Calculated properties

DFT-PBEsol run on B19 MgCd finished: volume = 20.5 Å³ per atom [lab value: volume = 21.31 Å³/atom (diffraction)]
r2SCAN+rVV10 run on KBaPo3 in Cmcm finished: formation energy = -1.01 eV per atom
DD-r2SCANH with spin-orbit coupling run on CaBiO2Br in I4mm, #107 finished: excess of the least direct gap over the band gap by DD-r2SCANH = 0.10 eV
DFT-r2SCAN run on Ni4GeSi in P-62m, #189 finished: density = 8.16 g/cm³, energy above competing phases = 2 meV/atom, cohesive energy = 4.93 eV/atom, states at Fermi level = 0.24 per eV per atom
DFT-r2SCAN run on CeNiZn in P-62m, #189 finished: largest atomic moment = 0.37 μB, magnetisation = 0.09 T, size of the spin polarisation at Fermi level = 20 %, lead of parallel spins over the best other order = 4 meV per magnetic atom
DFT-r2SCAN run on Th2Ag in I4/mmm, #139 finished: net magnetic moment = 0.00 μB per atom
DFT-r2SCAN run on galena (lead monosulfide) in Fm-3m, #225, 2 GPa finished: computed smallest direct gap = 0.581 eV [lab value: PbS (rocksalt, Fm-3m) at ambient pressure: smallest direct gap = 0.41 eV (300 K, direct)]
r2SCAN, from the elastic constants run on rutile MgF2 in P42/mnm finished: longitudinal sound speed of a polycrystal = 7.49 km/s, shear sound speed of a polycrystal = 4.16 km/s, Debye temperature from the elastic constants = 614 K [lab value: longitudinal speed of sound = 7.41 km/s (rutile, polycrystal, 298 K, ultrasonic pulse), transverse speed of sound = 4.14 km/s (rutile, polycrystal), Debye temperature = 602 K (rutile, from elastic constants)]
r2SCAN+U+rVV10 run on Rb3Mn2F9 in C2, #5 finished: density = 4.24 g/cm³, energy above competing phases = 33 meV/atom
DFT-PBE run on Th5Ge2S3 in I4/mmm, #139 finished: volume = 25.4 Å³ per atom
SevenNet-l3i5 (machine-learned potential) run on RbS3Cl in R3m (remark: without LO-TO splitting) finished: highest zone-center phonon frequency = 443 cm⁻¹
DFT-PBEsol run on TaNbC2 in P4/mmm, #123 finished: elastic Debye temperature = 687.1 K
r2SCAN+rVV10 run on anatase titanium(IV) oxide (101) surface finished: surface semilocal ionisation energy = 7.59 eV, surface semilocal electron affinity = 5.08 eV [lab value: surface ionisation energy = 8.07 eV ((101) face, photoelectron spectroscopy); TiO2 (anatase, I41/amd): surface electron affinity = 3.9 eV]
r2SCAN+U run on FeVO3(OH) in Cc finished: computed least direct gap = 1.35 eV
HSE06@PBE run on Ga2PAs in P3m1, #156, under uniaxial strain of +0.8% in the [0001] direction finished: computed smallest direct gap = 1.588 eV [lab value: GaP0.5As0.5 (alloy, F-43m): smallest direct gap = 2.04 eV (polycrystal, 1e+17 carriers per cm³, 300 K, electroreflectance)]
DFT-PBEsol run on TiSi2O6 in C2, #5, under uniaxial strain of +1% in the [010] direction finished: hole mass (harmonic mean over directions) = 2.711 m_e, energy relative to the unstrained cell = 0.007 meV/atom, uniaxial stress, positive in tension = 0.430 GPa